First-principles data

the V-Fe-Al compound VFe$_6$Al (No. 123) was studied in DFT-r2SCAN, where its shear modulus equals 81.9 GPa, its Young's modulus equals 209 GPa, its Poisson ratio equals 0.28, its density equals 7.07 g/cm³, its hydrostatic bulk modulus equals 154 GPa and its universal anisotropy index equals 1.4.
Within DFT-r2SCAN, the Sc-Zr-Zn compound Sc$_2$ZrZn (No. 123) is found to have a shear modulus of 43.7 GPa, a Young's modulus of 110 GPa, a Poisson ratio of 0.26, a density of 4.83 g/cm³, a hydrostatic bulk modulus of 74.8 GPa and a universal anisotropy index of 0.59.
the tungsten ruthenium carbide W$_6$RuC$_7$ (No. 174) was studied in DFT-r2SCAN, where its shear modulus equals 283 GPa and its Young's modulus equals 686 GPa.
Hf$_4$GeSb$_7$ (No. 6) was studied in DFT-r2SCAN, where its shear modulus equals 59 GPa and its Young's modulus equals 146 GPa.
the copper indium gallium selenide Cu$_3$In$_2$GaSe$_6$ (No. 5) was studied in DFT-r2SCAN, where its shear modulus equals 26 GPa and its Young's modulus equals 68 GPa.
In the lab, ZrFe2 (C15 Laves, Fd-3m) shows a shear modulus of 75.6 GPa (polycrystal, corrected for porosity, ultrasonic pulse-echo). In the lab, ZrFe2 (Fd-3m) shows a Young's modulus of 186 GPa (polycrystal, sound velocities). Within DFT-r2SCAN, C36 ZrFe2 (P63/mmc) is found to have a shear modulus of 82 GPa and a Young's modulus of 205 GPa.
TaMnCoGa (F-43m) was studied in DFT-r2SCAN, where its shear modulus equals 132 GPa, its Young's modulus equals 334 GPa, its Poisson ratio equals 0.26, its density equals 11.8 g/cm³, its hydrostatic bulk modulus equals 233 GPa and its universal anisotropy index equals 0.05.
the Nb-V-Au compound NbVAu (No. 2) was studied in DFT-r2SCAN, where its shear modulus equals 48.5 GPa, its Young's modulus equals 132 GPa, its Poisson ratio equals 0.36, its density equals 11.5 g/cm³, its hydrostatic bulk modulus equals 152 GPa and its universal anisotropy index equals 1.4.
Within DFT-r2SCAN, the calcium tin arsenide Ca$_5$Sn$_2$As$_6$ (No. 55) is found to have a shear modulus of 17 GPa and a Young's modulus of 45 GPa.
Within DFT-PBEsol, the barium antimonide Ba$_2$Sb (No. 139) is found to have a shear modulus of 15 GPa and a Young's modulus of 38 GPa.
Within r2SCAN+U, NiTeO3 (Pnma) is found to have a shear modulus of 66.2 GPa, a Young's modulus of 166 GPa, a Poisson ratio of 0.26, a density of 6.63 g/cm³, a hydrostatic bulk modulus of 114 GPa and a universal anisotropy index of 0.19.
Within DFT-r2SCAN, the Y-Ga-Al compound YGa$_2$Al (No. 123) is found to have a shear modulus of 48.0 GPa, a Young's modulus of 119 GPa, a Poisson ratio of 0.23, a density of 5.56 g/cm³, a hydrostatic bulk modulus of 74.2 GPa and a universal anisotropy index of 0.04.
Within r2SCAN+rVV10, CuSn$_2$TeS$_3$ (No. 166) is found to have a shear modulus of 21.5 GPa, a Young's modulus of 56.2 GPa, a Poisson ratio of 0.31, a density of 5.17 g/cm³, a hydrostatic bulk modulus of 43.0 GPa and a universal anisotropy index of 2.3.
Within r2SCAN+U, Co$_2$(AsO$_4$)Cl (No. 11) is found to have a shear modulus of 34.5 GPa, a Young's modulus of 91.3 GPa, a Poisson ratio of 0.32, a density of 4.30 g/cm³, a hydrostatic bulk modulus of 82.5 GPa and a universal anisotropy index of 0.61.
Within DFT-r2SCAN, the Mg-Ag-Ga compound Mg$_4$AgGa$_5$ (No. 123) is found to have a shear modulus of 23.3 GPa, a Young's modulus of 61.9 GPa, a Poisson ratio of 0.33, a density of 5.11 g/cm³, a hydrostatic bulk modulus of 60.2 GPa and a universal anisotropy index of 0.59.
Within DFT-r2SCAN, ThV$_2$O$_7$·2H$_2$O (No. 2) is found to have a shear modulus of 26.7 GPa, a Young's modulus of 69.0 GPa, a Poisson ratio of 0.29, a density of 4.22 g/cm³, a hydrostatic bulk modulus of 49.4 GPa and a universal anisotropy index of 1.8.
Nb12WO33 (C2) was studied in DFT-r2SCAN, where its shear modulus equals 68.3 GPa, its Young's modulus equals 181 GPa, its Poisson ratio equals 0.32, its density equals 4.75 g/cm³, its hydrostatic bulk modulus equals 170 GPa and its universal anisotropy index equals 1.0.
Measurements on Sr(IO3)2 (P-1) find a density of 5.05 g/cm³ (triclinic, single crystal). strontium iodate (No. 2) was studied in DFT-r2SCAN, where its shear modulus equals 22.5 GPa, its Young's modulus equals 56.3 GPa, its Poisson ratio equals 0.25, its density equals 5.00 g/cm³, its hydrostatic bulk modulus equals 37.6 GPa and its universal anisotropy index equals 0.33.
the lanthanum cobalt nitride La$_6$Co$_2$N (No. 12) was studied in r2SCAN+rVV10, where its shear modulus equals 6.8 GPa, its Young's modulus equals 18.7 GPa, its Poisson ratio equals 0.38, its density equals 6.18 g/cm³, its hydrostatic bulk modulus equals 23.6 GPa and its universal anisotropy index equals 13.
Within DFT-r2SCAN, the Zr-Fe compound ZrFe$_5$ (No. 191) is found to have a shear modulus of 85.0 GPa, a Young's modulus of 215 GPa, a Poisson ratio of 0.26, a density of 7.39 g/cm³, a hydrostatic bulk modulus of 151 GPa and a universal anisotropy index of 0.08.
Within DFT-r2SCAN, the Sr-Mg-Ga compound SrMg$_2$Ga$_6$ (No. 71) is found to have a shear modulus of 36.5 GPa, a Young's modulus of 89.5 GPa, a Poisson ratio of 0.23, a density of 4.90 g/cm³, a hydrostatic bulk modulus of 53.8 GPa and a universal anisotropy index of 0.32.
Within DFT-r2SCAN, the Sr-Ca compound SrCa$_2$ (No. 71) is found to have a shear modulus of 7.9 GPa, a Young's modulus of 20.3 GPa, a Poisson ratio of 0.28, a density of 1.96 g/cm³, a hydrostatic bulk modulus of 15.6 GPa and a universal anisotropy index of 3.3.
Within DFT-r2SCAN, the titanium molybdenum carbide TiMo$_2$C$_3$ (No. 164) is found to have a shear modulus of 170 GPa and a Young's modulus of 433 GPa.
Within DFT-r2SCAN, D023 MnPd3 (I4/mmm) is found to have a shear modulus of 55.3 GPa, a Young's modulus of 149 GPa, a Poisson ratio of 0.35, a density of 10.5 g/cm³, a hydrostatic bulk modulus of 162 GPa and a universal anisotropy index of 1.6.